compound & space group & system & functional & remark & result & measured \\
\hline
LaCuS2 & P21/c & - & HSE06 & - & calculated band gap 2.20 eV & - \\
D022 VNi3 & - & - & PBEsol & - & density 8.758 g/cm³; mean distance to the nearest neighbour 2.460 Å; lattice constant a 3.479 Å; lattice constant c 7.113 Å; mean distance from the V site to its 12 nearest neighbours 2.478 Å & a = 3.55 Å (TiAl3 type (DO22)) \\
GaAs & - & -4.5% biaxial strain in the (111) plane, other dimensions held & PBE & - & hole mass (harmonic mean over directions) 0.099 m_e; energy relative to the unstrained cell 54.93 meV/atom; mean in-plane stress, positive in tension -8.989 GPa & unstrained GaAs (F-43m): hole mass = 0.47 m_e \\
CsCu4S3 & P4/mmm & element: Cu & r2SCAN, harmonic & - & root-mean-square displacement of Cu along one axis at 298 K by r2SCAN 0.152 Å & - \\
GaB2N2P & I-4m2 & - & r2SCAN & - & formation energy -0.40 eV per atom & - \\
ZrCu2Si2 & I4/mmm & - & r2SCAN & - & density 6.40 g/cm³; energy above competing phases -15 meV/atom; cohesive energy 5.06 eV/atom; states at Fermi level 0.20 per eV per atom & - \\
CuScSeS & C2/m & - & HSE06 & - & volume 19.9 Å³ per atom & - \\
PaPd2Ga & Pnma & - & r2SCAN & - & volume 18.5 Å³ per atom & - \\
TlYbCl3 & Pnma & - & HSE06 & - & calculated least direct gap 2.57 eV & - \\
ZrTiN2Cl2 & Pmm2 & - & PBE & - & density 3.15 g/cm³; cohesive energy 5.81 eV/atom & - \\
Ta2MoN3 & P-6 & - & r2SCAN & - & lowest optical phonon at the zone centre (negative if imaginary) 141.5 cm⁻¹ & - \\
LiCuSe & P4/nmm & - & r2SCAN & - & density 5.25 g/cm³; energy above competing phases 31 meV/atom; cohesive energy 3.43 eV/atom & - \\
AcHfO3 & Pm-3m & - & r2SCAN & - & least plasma energy over polarisations 4.91 eV; share of sunlight that a flat surface absorbs 28 %; share of daylight that a film 20 nm thick passes 87 % & - \\
Mn2O3(OH) & Pm & - & r2SCAN+U & - & calculated band gap 1.15 eV & - \\
Li2MgSiS4 & I-4 & - & r2SCAN & - & formation energy -1.34 eV per atom & - \\
Pt2Cu3 & P-3m1 & - & PBEsol & - & bulk modulus 169 GPa & - \\
KGa2Ge2 & I4/mmm & - & PBEsol with the coupling to phonons & - & Sommerfeld coefficient γ 3.98 mJ/(mol K²) & - \\
BaCa2Ti2H14 & I4/mmm & - & r2SCAN & - & net magnetic moment 0.00 μB per atom & - \\
CaMg2Bi2 & P-3m1 & at 1 GPa & PBEsol & - & volume 28.8 Å³ per atom & CaMg2Bi2 (P-3m1) at ambient pressure: volume = 29.76 Å³/atom (diffraction) \\
AuAg2Sn & P-3m1 & - & PET-MAD-S 1.6 (machine-learned potential) & without LO-TO splitting & highest zone-center phonon frequency 158 cm⁻¹ & - \\
Ir & - & +1.5% biaxial strain in the (001) plane & PET-OMat-S (machine-learned potential) & - & volume 14.8 Å³ per atom & unstrained Ir (Fm-3m): volume = 14.15 Å³/atom (diffraction) \\
Na3Tm5Ag2Te10 & C2/m & - & the free ion's multiplets & - & free f ion's effective moment at 300 K 7.6 μB & - \\
Na3AsS3 & Pm-3m & - & r2SCAN+rVV10 & - & density 2.60 g/cm³; energy above competing phases 263 meV/atom; cohesive energy 3.00 eV/atom; states at Fermi level 0.01 per eV per atom & Na3AsS3 (P213): density = 2.47 g/cm³ \\
GaAl2Sb2As & I-4m2 & - & PET-OMAD-S (machine-learned potential) & - & shear modulus (Hill average) 29.79 GPa; Young's modulus (Hill average) 75.57 GPa; elastic constant C11 100.1 GPa; elastic constant C12 22.21 GPa; elastic constant C13 41.02 GPa; elastic constant C33 80.33 GPa & - \\